RbPaCl6 (R-3m)
functional: r²SCAN+rVV10
Rb 4p electron count per atom (filled states): 6.0
band center ε_4p − E_VBM of occupied Rb states: -8.86 eV
Pa 6d electron count per atom (filled states): 2.5
Pa 5f electron count per atom (filled states): 1.6
band center ε_5f − E_VBM of occupied Pa states: -1.27 eV
Cl 3p electron count per atom (filled states): 5.3

C16H11BrN2O3 (P-1)
functional: r²SCAN+rVV10
mean net atomic charge of C from Bader analysis: 0.14 e
mean net atomic charge of H from Bader analysis: 0.07 e
mean net atomic charge of O from Bader analysis: -0.71 e
mean net atomic charge of N from Bader analysis: -0.47 e
mean net atomic charge of Br from Bader analysis: -0.06 e

Al4P2AsSb (P-42m)
functional: PET-OMAD-S (machine-learned potential)
Hill shear modulus: 35.86 GPa
VRH Young's modulus: 91.78 GPa
single-crystal elastic constant C11: 102.6 GPa
single-crystal elastic constant C12: 54.26 GPa
single-crystal elastic constant C13: 52.77 GPa
single-crystal elastic constant C33: 100.5 GPa

Ga4C3 (R-3m)
functional: SCAN
remark: doubtful: it includes the strain energy of another functional's geometry
E_form: 0.5 eV/atom

Pd8Sb (I4/mmm)
functional: r²SCAN
Pd 4d electron count per atom (filled states): 9.3
occupied Pd 4d band centre relative to E_F: -2.55 eV
Sb 5s electron count per atom (filled states): 1.5
occupied Sb 5s band centre relative to E_F: -10.26 eV
Sb 5p electron count per atom (filled states): 3.0
occupied Sb 5p band centre relative to E_F: -4.90 eV

C40 TiSi2 (P6222)
functional: r²SCAN
bulk elastic modulus: 151 GPa
experiment: TiSi2 (Fddd): bulk modulus 148.9 GPa (single crystal, Hill average of Nakamura's measured elastic constants)

MnTaNbO6 (P42nm)
functional: r²SCAN+U
absolute local spin moment on Mn including SOC: 4.18 μB

Bi4MnFe3O12 (P1)
functional: r²SCAN+U shifted to the HSE06 gap
computed onset–gap separation (E_onset − E_gap): 0.18 eV
threshold energy for direct absorption of 10 per micrometer: 3.54 eV
direct optical absorption coefficient α at λ = 589 nm: 0.00 per μm
limiting efficiency of a 0.5-micrometre-thick solar cell based on the direct absorption spectrum: 5.1 %